crystal & space group & system & theory & result & expt. \\
\hline
K$_{2}$AgFeBr$_{6}$ & P2$_{1}$/c, No. 14 & - & r²SCAN+rVV10 & volumetric mass density 4.22 g/cm³; formation energy ΔE$_{cp}$ relative to the most competing phases 13 meV per atom; cohesive energy per atom 3.05 eV per atom & - \\
Hf$_{6}$CCl$_{12}$ & R$\bar{3}$, No. 148 & - & r²SCAN+rVV10 & volume 21.8 Å^3/atom & - \\
Mg2WTe2Cl4 & P3m1 & gap: HSE06, wavelength: 589, thickness: 500 & r²SCAN with spin-orbit coupling, by independent particles and with the shift to HSE06's gap, at long wavelengths & static refractive index (independent-particle approximation with spin-orbit coupling) 2.65; static birefringence Δn (IPA, with SOC) 0.578 & - \\
Ca2Pt3Ga & R-3m & - & r2SCAN & magnetic moment 0.00 μB per atom & - \\
La$_{10}$Ru$_{4}$I$_{5}$ & Pm, No. 6 & - & r²SCAN+rVV10 & magnetic moment 0.00 μB per atom & - \\
Ta$_{3}$Nb$_{2}$VN$_{6}$ & P$\bar{6}$, No. 174 & -0.5% uniaxial deformation along [0001] & PBE & average transverse strain 0.095 % & - \\
TiN on 1.9 nm HfO2 and 0.7 nm SiO2, oxygen plane with 3 N, contact plane with 4 Al & - & - & PBEsol & work per unit area to separate the interface into two free surfaces 6.79 J m-2 & - \\
VSbO$_{4}$ & I4$_{1}$md, No. 109 & - & r2SCAN & volume 11.0 Å^3/atom & - \\
NaTcO(PO4) & C2/c & - & r2SCAN & theoretical smallest direct gap 1.28 eV & - \\
brucite-type H$_{2}$CdO$_{2}$ & - & -0.8% equibiaxial strain in (0001) & PBE+D3(BJ) & volume 10.0 Å^3/atom & unstrained H2CdO2 (Cm): volume = 9.85 Å³/atom (diffraction) \\
Al$_{4}$PAs$_{3}$ & R3m, No. 160 & - & PBEsol & E$_{f}$ -0.46 eV per atom & - \\
KPd2As2 & C2/m & - & r2SCAN & r2SCAN resistivity of a square wire of width 8 nm at 300 K 36.5 micro-ohm cm & - \\
Sr2MoWO8 & I-4 & - & PET-OMAD-S (machine-learned potential) & bulk modulus B$_{0}$ 69 GPa & - \\
PbSc$_{2}$Br$_{6}$Cl$_{2}$ & P2, No. 3 & - & r2SCAN & high-frequency relative permittivity 3.95; lowest optic-mode frequency ω$_{opt}$,min 18 cm-1; highest phonon frequency at Γ with the non-analytical term correction 334 cm-1; combined spectral width of the hyperbolic regions 168 cm-1; lowest polar phonon frequency 33 cm-1 & - \\
FeTa2O6 & P42/mnm & (100) surface, 9.6 Å film & PBEsol & highest spin magnetic moment among all atomic sites 3.557 μ_B & - \\
Lu2MnTcO6 & P21/c & - & r²SCAN+U & volumetric mass density 8.56 g/cm³; formation energy ΔE$_{cp}$ relative to the most competing phases 8 meV per atom & - \\
K2PbF6 & P31c & - & r2SCAN & volume 16.8 Å^3/atom & - \\
Cs$_{2}$CdSe$_{2}$O$_{6}$ & R$\bar{3}$m, No. 166 & constrained to the Rb$_{2}$CdSe$_{2}$O$_{6}$ lattice & LDA & static relative permittivity 7.3 & - \\
InAlN$_{2}$ & R$\bar{3}$m, No. 166 & +1% equibiaxial strain in (0001) & LAK & theoretical VBM–CBM gap 2.64 eV & Al0.5In0.5N (alloy, wurtzite, P63mc): optical gap = 2.56 eV (film, sputtered on sapphire, degenerate n-type 10^20-10^21 cm-3, Burstein-Moss shifted) \\
TeS$_{2}$ & P$\bar{3}$m1, No. 164 & - & r2SCAN & electron effective mass m* 0.20 m0 & - \\
CoSnSb & Pmn2$_{1}$, No. 31 & - & r2SCAN & volumetric mass density 8.24 g/cm³; formation energy ΔE$_{cp}$ relative to the most competing phases 100 meV per atom; cohesive energy per atom 3.47 eV per atom; electronic density of states at the Fermi level N(E$_{F}$) 0.45 per eV per atom & - \\
Rb$_{3}$CuSe$_{2}$ & R$\bar{3}$c, No. 167 & - & r²SCAN+rVV10 & magnetic moment 0.00 μB per atom & - \\
Mg6CdIn & P-6m2 & - & r2SCAN & r2SCAN plasma frequency 5.92 eV; r2SCAN resistivity of a square wire of width 8 nm at 300 K 22.8 micro-ohm cm; phonon-limited resistivity at 77 K from the Ziman formula (r2SCAN) 1.54 micro-ohm cm; temperature coefficient of the phonon-limited resistivity at 300 K in r2SCAN 0.36 % per K; electron transport lifetime τ$_{tr}$ at 300 K (Drude model, r2SCAN) 15.3 fs; ρ$_{max}$/ρ$_{min}$ over crystal directions 1.20 & - \\
TiVGe$_{2}$ & P4/mmm, No. 123 & - & PBEsol & volumetric mass density 6.342 g/cm³; mean distance to the closest neighbouring atom 2.516 Å; lattice parameter a 3.564 Å; cell parameter along the c axis 5.031 Å; average distance from the Ge site to its 6 nearest neighbors 2.519 Å & - \\